Simulation summary

Calculations on HfSnPtS6 in P3m1 with DFT (PBEsol) yield a calculated electronic band gap of 0.7 eV. Calculations on Ca2CoSbO6 in P21/m with hybrid DFT (HSE06) yield a calculated electronic band gap of 3.1 eV. With hybrid DFT (HSE06), we obtain for MnCr2Te4 in Fd-3m a calculated electronic band gap of 0.2 eV. Calculations on Cr5O9 in P-1 with hybrid DFT (HSE06) yield a calculated electronic band gap of 0.0 eV. With hybrid DFT (HSE06), we obtain for C7H4Cl4FGaO in P21/m a calculated electronic band gap of 3.7 eV. With r2SCAN+U, we obtain for Li4CrGeO6 in C2 a calculated electronic band gap of 0.8 eV. Calculations on Cs3NaW2O8 in P-3m1 with hybrid DFT (HSE06) yield a calculated electronic band gap of 6.5 eV. With hybrid DFT (HSE06), we obtain for Sc3In2YN6 in P-3m1 a calculated electronic band gap of 1.8 eV. Calculations on a (110) film of Sr3Zn2Sn4 (about 9 Å thick (on the ordered crystal's own axes)) with hybrid DFT (HSE06) yield a calculated electronic band gap of 0.0 eV. With hybrid DFT (HSE06), we obtain for Ag2InF5 in Cmcm a calculated electronic band gap of 2.8 eV. With DFT (PBEsol), we obtain for Rb4O8ICl3 in Imm2 a calculated electronic band gap of 1.4 eV. Calculations on Ta5Ru6Ga in Immm with DFT (r2SCAN) yield a calculated electronic band gap of 0.0 eV. With r2SCAN+rVV10, we obtain for C26H28Cl2N4O2RuS2 in C2 a calculated electronic band gap of 2.4 eV. Calculations on SrTa2O6 in C2/m with r2SCAN+D3(BJ)-ATM yield a calculated electronic band gap of 4.7 eV. When SrTa2O6 (phase not stated) is measured, the band gap is 4.4 eV (powder). With RS-DDH, we obtain for CdGa2Se4 in P-42m a calculated electronic band gap of 2.1 eV. In experiments on CdGa2Se4 (defect chalcopyrite, I-4), the band gap is 2.43 eV (298 K). Calculations on Ga3O3N in Pm with hybrid DFT (HSE06) yield a calculated electronic band gap of 2.6 eV. Calculations on La5AgS8 in I-4 with hybrid DFT (HSE06) yield a calculated electronic band gap of 2.4 eV. With TASK, we obtain for ordered W0.5Mo0.5O2 in R3m a calculated electronic band gap of 0.6 eV. With DFT (r2SCAN), we obtain for ErFe6Ge6 in P6/mmm (remark: 4f levels left out) a calculated electronic band gap of 0.0 eV. With mBJ, we obtain for GaAl2BN4 in I-42m (-3% biaxial strain in the (001) plane, other dimensions held) a calculated electronic band gap of 4.7 eV. Calculations on ZnCd2Se3 in I212121 with hybrid DFT (HSE06) yield a calculated electronic band gap of 1.0 eV. In experiments on ZnCd2Se3 (alloy, P63mc), the band gap is 1.99 eV (295 K, photoluminescence). With hybrid DFT (HSE06), we obtain for Ba3Fe2RhO9 in P-3m1 a calculated electronic band gap of 1.1 eV. Calculations on C22H26CdN8O6 in P-1 with hybrid DFT (HSE06) yield a calculated electronic band gap of 4.5 eV. With hybrid DFT (HSE06), we obtain for β-Cu2As2O7 a calculated electronic band gap of 3.4 eV. Calculations on Hg3GeO4 in P1 with MN12-SX yield a calculated electronic band gap of 2.7 eV. With GW (G0W0 from r2SCAN), we obtain for Li3VO4·8H2O in P1 a calculated electronic band gap of 7.3 eV. With hybrid DFT (HSE06), we obtain for a random alloy of Mg0.5Zn0.5SiP2 in I-42d a calculated electronic band gap of 2.0 eV. Calculations on FrSnS3 in P-1 with hybrid DFT (HSE06) yield a calculated electronic band gap of 2.8 eV. Calculations on Ti3RhC2 in P63/mmc with DFT (r2SCAN) yield a calculated electronic band gap of 0.0 eV. Calculations on Sr3TaVO8 in R3m (on the lattice of Sr3VAsO8) with DFT (r2SCAN) yield a calculated electronic band gap of 4.2 eV. With DFT (r2SCAN), we obtain for Zr3Si in Pm-3m a calculated electronic band gap of 0.0 eV. As measured, Zr3Si (Ti3P type, P42/n) has a band gap of 0 eV (a metal, no gap). With hybrid DFT (HSE06), we obtain for C16H10S2 in P-1 a calculated electronic band gap of 3.7 eV.